* FeSi [C2/m], double counting: fixed, bands: pbesol, kelvin: 600: PBEsol+DMFT at 600 K with a fixed double counting, paramagnetic DMFT gap in the paramagnetic phase 0.0 eV, effective mass enhancement from dynamical mean-field theory 2.00, DMFT-calculated electronic heat capacity coefficient per f.u. 13.4 mJ/(mol K²), DMFT long-time local moment along one axis in the paramagnetic state, maximum over sites 1.00 μB, largest equal-time local moment along one axis in DMFT 1.89 μB [lab value: FeSi (cubic B20, P213): band gap 0.07 eV (single crystal, infrared reflectivity); FeSi (cubic, P213): Sommerfeld coefficient 5.1 mJ/(mol K²) (linear term below 0.1 K, from defect-induced carriers)]
* ordered ZnTe0.5S0.5 [P-4m2]: harmonic phonons in HSE06 (as a correction to r²SCAN's) vibrational contribution to the entropy at T = 298 K at the HSE06 level 71.4 J/(mol K), heat capacity at 298 K in the harmonic approximation (HSE06) 47.0 J/(mol K), upper edge divided by lower edge of the lowest-frequency gap in the HSE06 phonon spectrum (set to 1 without a gap) 1.15, highest Γ-point phonon frequency without LO-TO splitting (HSE06) 260 cm^-1, HSE06 most negative phonon frequency (0 if no imaginary modes) 0 cm^-1, lowest ω_opt(Γ) from HSE06 (< 0 if imaginary) 72 cm^-1
* IrCo8 [I4/mmm]: PBEsol+DMFT electronic heat capacity coefficient 84.996 mJ/(mol K²)
* La6SeBr8 [R-3]: r²SCAN+rVV10 energy above the hull (EAH) 53 meV atom⁻¹, E_coh per atom 4.59 eV atom⁻¹, Fermi-level density of states 0.54 per eV per atom, band value of the electronic specific heat coefficient 19.1 mJ/(mol K²), ρ 5.44 g/cc
* Ir2CoPt [P4mm], (110)-oriented surface, 3.8 Å thick: PBEsol+DMFT electronic heat capacity coefficient 49.32 mJ/(mol K²)
* Mn2PdO6 [C2/m]: r²SCAN+U+rVV10 vibrational entropy at 50 K 6.3 J/(mol K), vibrational entropy at 100 K 23.4 J/(mol K), vibrational entropy at 200 K 72.0 J/(mol K), vibrational entropy at 298 K 125.1 J/(mol K), vibrational entropy at 600 K 252.0 J/(mol K), vibrational entropy at 1000 K 360.0 J/(mol K)
* Ca2MgMoO6 [P21/c]: r²SCAN, harmonic upper-to-lower edge frequency ratio of the lowest phonon band gap (r2SCAN, 1 if no gap) 1.02, r2SCAN zero-point vibrational energy 66.6 meV atom⁻¹, harmonic vibrational entropy at 298 K from r2SCAN 183 J/(mol K)
* melt-quenched amorphous Zr0.63Ti0.37: r2SCAN (remark: a learned potential made the glass; some cells are partly ordered) vibrational entropy (300 K) 4.50 k_B per atom, vibrational zero-point energy 26.9 meV atom⁻¹
* NH4At2 [P42/nmc]: r²SCAN+rVV10 energy above the hull (EAH) 29 meV atom⁻¹, Fermi-level density of states 0.07 per eV per atom, band value of the electronic specific heat coefficient 1.05 mJ/(mol K²), ρ 4.82 g/cc, ΔHf (incl. SOC) -0.312 eV atom⁻¹
* BaHgO2 [R-3m]: r2SCAN heat capacity at 50 K and constant volume 36.4 J/(mol K), heat capacity at 100 K and constant volume 58.4 J/(mol K), heat capacity at 200 K and constant volume 78.4 J/(mol K), heat capacity at 298 K and constant volume 87.2 J/(mol K), heat capacity at 600 K and constant volume 96.0 J/(mol K), heat capacity at 1000 K and constant volume 98.4 J/(mol K)
* NbPdAl [Cmcm]: r2SCAN energy above the hull (EAH) 52 meV atom⁻¹, E_coh per atom 5.28 eV atom⁻¹, Fermi-level density of states 0.55 per eV per atom, band value of the electronic specific heat coefficient 3.93 mJ/(mol K²), ρ 8.05 g/cc
* HfTa4Nb [P-3m1]: r2SCAN energy above the hull (EAH) 83 meV atom⁻¹, E_coh per atom 7.36 eV atom⁻¹, Fermi-level density of states 1.38 per eV per atom, band value of the electronic specific heat coefficient 19.50 mJ/(mol K²), ρ 14.81 g/cc, ΔHf (incl. SOC) 0.075 eV atom⁻¹